According to r2SCAN, HfAuAl (P-62m) has a small-sphere absorption in water over the 400–700 nm range of 12 μm²/μm³ and a small-sphere absorption in water over the 700–1350 nm range of 3.7 μm²/μm³.

According to PBEsol+DMFT at 600 K with a fixed double counting, paramagnetic, ZrNbC2 (No. 166) has a paramagnetic DMFT band gap of 0.0 eV, a m*/m_band (DMFT) of 1.00, a γ per formula unit (DMFT) of 3.1 mJ/(mol K²), a largest unscreened (instantaneous) local moment along one axis within DMFT of 1.65 Bohr magnetons and a maximum single-axis long-lived local moment of the paramagnetic phase from DMFT of 0.00 Bohr magnetons.

According to mBEEF, CrHg3 (No. 139) (remark: not the ground state) has a volume of 21 A^3/atom.

According to r2SCAN, Sr2Ag3ZnGe4 (No. 115) has a formation energy of -0.3 eV per atom.

According to r2SCAN, Sc6Mg5Al (Cmmm) has an electron population outside the atomic regions per formula unit of 0.39.

At the PET-OMat-S+D3(BJ) (machine-learned potential) level, C3H6N8 (No. 2) ((001) biaxial strain, ε = +2%) shows a strain-induced change in total energy of 1.000 meV atom⁻¹ and an average in-plane normal stress (+ tensile, − compressive) of 0.751 GPa.

At the PBEsol with the coupling to phonons level, Sc2SbO (No. 59) (remark: relaxed again into space group P4/nmm) shows an electronic heat capacity coefficient γel of 4.92 mJ/(mol K²).

According to r2SCAN, Tl2MnSnSe4 (No. 121) has a calculated density of 6.619 g/cc, an average nearest-neighbour interatomic distance of 2.764 Å, an a-axis lattice constant of 8.168 Å, a lattice parameter c of 6.755 Å and an average Se-site bond length (2 nearest neighbors) of 2.571 Å.

At the an optimally tuned hybrid (PBE-based) level, BaSrTi2O6 (I4mm) shows a tuned fraction of short-range exact exchange of 20.9 % and a spread of the Wannier function used for tuning of 1.62 Å².

At the r2SCAN level, Sr3Pd3Al (No. 12) shows a Drude plasma frequency of 2.63 eV, a root-mean-square Fermi velocity of 3.73 ×10⁵ m/s, a λ × ρ0 of 30.4 ×10⁻¹⁶ Ω m², a plasma frequency along the direction where it is lowest of 2.14 eV, an ωp,max of 2.91 eV and a product of bulk resistivity and mean free path (ρ0λ) along the optimal axis of 27.6 ×10⁻¹⁶ Ω m².

According to HSE06, CrTeI (No. 59) has a calculated energy gap of 0.0 eV.

According to rVV10, Lu2S3 (No. 62) (remark: without LO-TO splitting) has a highest-frequency Γ mode without LO–TO splitting of 341 cm⁻¹. In experiments on Lu2S3 (R-3c), the highest zone-centre phonon is 312 cm⁻¹ (doped, highest Raman peak).

According to HSEsol, C28H24N2O4S4 (No. 2) has a calculated energy gap of 1.8 eV.

At the r2SCAN+rVV10 level, NaRhCl4 (No. 15) shows a Na-site Vzz of 0.51 ×10²¹ V/m², a Na quadrupolar asymmetry parameter ηQ of 0.78, a Na NQCC (absolute value) of 1.28 MHz, a frequency of the uppermost Na NQR line of 0.704 MHz, a Rh-site Vzz of 1.92 ×10²¹ V/m² and a Rh quadrupolar asymmetry parameter ηQ of 0.00.

According to r2SCAN+rVV10, amorphous Si0.63Zn0.19Ti0.18O1.81 (remark: a learned potential made the glass) has an optical relative permittivity ε_opt of 2.70 and a static dielectric constant (electronic + ionic) of 6.25.

According to PBEsol, Zn3In2O6 (No. 160) ((0001) biaxial strain, ε = -1.5%) has a volume of 12 A^3/atom.

At the r2SCAN level, YbYAl6(BO3)8 (No. 155) shows an unsigned on-site spin magnetic moment (Yb, w/ SOC) of 0.86 Bohr magnetons and a net spin magnetisation including spin-orbit coupling of 0.91 μB per formula unit.

At the HSE06 level, Ce2CdZnAs2O2 (No. 115) shows a calculated energy gap of 1.6 eV.

According to r2SCAN+rVV10, Ca6RhTe2 (No. 189) has an elastic tensor component C11 of 63.4 GPa, an elastic tensor component C12 of 24.9 GPa, an elastic tensor component C13 of 23.9 GPa, an elastic tensor component C33 of 57.8 GPa and an elastic tensor component C44 of 29.9 GPa.

According to B1WC, rhombohedral LaGaO3 (uniaxial strain ε = +1.2% along [1-100]) has a calculated energy gap of 5.1 eV. Experiment gives unstrained LaGaO3 (orthorhombic perovskite, Pnma) a band gap of 4.4 eV.

According to r2SCAN, BaGe5 (No. 191) (remark: without LO-TO splitting) has a highest-frequency Γ mode without LO–TO splitting of 221 cm⁻¹.

According to HSE06, Cd at the Al position in amorphous Al0.4O0.6 (remark: this method failed its lab check; a learned potential made the glass) has a std. dev. of the 0/-1 charge transition level (above VBM, over sites) of 0.41 eV.

At the r2SCAN+U level, BaCuFeCmO5 (No. 99) shows an unsigned on-site spin magnetic moment (Cu, w/ SOC) of 0.50 Bohr magnetons, an unsigned on-site spin magnetic moment (Fe, w/ SOC) of 3.69 Bohr magnetons and an absolute local spin moment on curium including SOC of 6.28 Bohr magnetons.

According to r2SCAN + spin-orbit coupling, holes in Er2O2S (No. 164) has a maximum PF/τ at 300 K with a Seebeck coefficient of at least 100 μV/K in magnitude of 11 ×10¹⁰ W/(m K² s).

At the vdW-DF2 level, Sn2SiGe5 (Cm) (+3% biaxial strain in the (001) plane) shows a strain-induced change in total energy of 11.24 meV atom⁻¹ and an average in-plane normal stress (+ tensile, − compressive) of 2.109 GPa.

At the r2SCAN level, NiInTaSe3 (P21/m) shows a Re εr at 633 nm wavelength of 13 and an Im(ε) at 633 nm of 9.1.

At the r2SCAN+rVV10 with HSE06 band edges level, CuInS2 (110) on top of YF3 (010) shows a VBO (CuInS2 relative to YF3) of 5.30 eV and a CBO (CuInS2 relative to YF3) of -3.83 eV.

According to r2SCAN, Hf6FeRu5 (No. 71) has a DOS(EF) (with SOC) of 0.21 per eV per atom and a cohesion energy calculated with SO coupling of 6.68 eV per atom.

According to r2SCAN, LaYNi2Ga2 (No. 164) has a La-site Vzz of -10.7 ×10²¹ V/m², a La quadrupolar asymmetry parameter ηQ of 0.00, a La NQCC (absolute value) of 53.5 MHz, a frequency of the uppermost La NQR line of 11.5 MHz, an Y-site Vzz of -2.18 ×10²¹ V/m² and an Y quadrupolar asymmetry parameter ηQ of 0.00.

At the RPBE level, LiAu6Zn2 (301) (No. 136) shows a H adsorption energy (RPBE) of 0.25 eV.

At the Boltzmann equation in PET-MAD, on a structure that the potential relaxed and DFT didn't level, Os4Al4Ge3 (P-4c2) (temperature: 300) shows an average phonon thermal conductivity at 300 K from Boltzmann transport with an ML potential of 2.84 W/(m K), a maximum directional lattice thermal conductivity κ_lat at T = 300 K (BTE with MLIP force constants) of 3.14 W/(m K), a min. principal κL (300 K, BTE, MLIP) of 2.23 W/(m K), a lattice thermal conductivity anisotropy ratio κ_max/κ_min at 300 K (BTE, machine-learned potential) of 1.41, an orientation-averaged phonon thermal conductivity at 300 K excluding phonon-isotope scattering (BTE with MLIP force constants) of 2.86 W/(m K) and a MLIP-BTE average phonon linewidth normalized by frequency at 300 K of 1.46 %.

According to HSE06+D3, Pr2CF2 (P-3m1) (remark: 4f levels left out) has a calculated energy gap of 1.5 eV.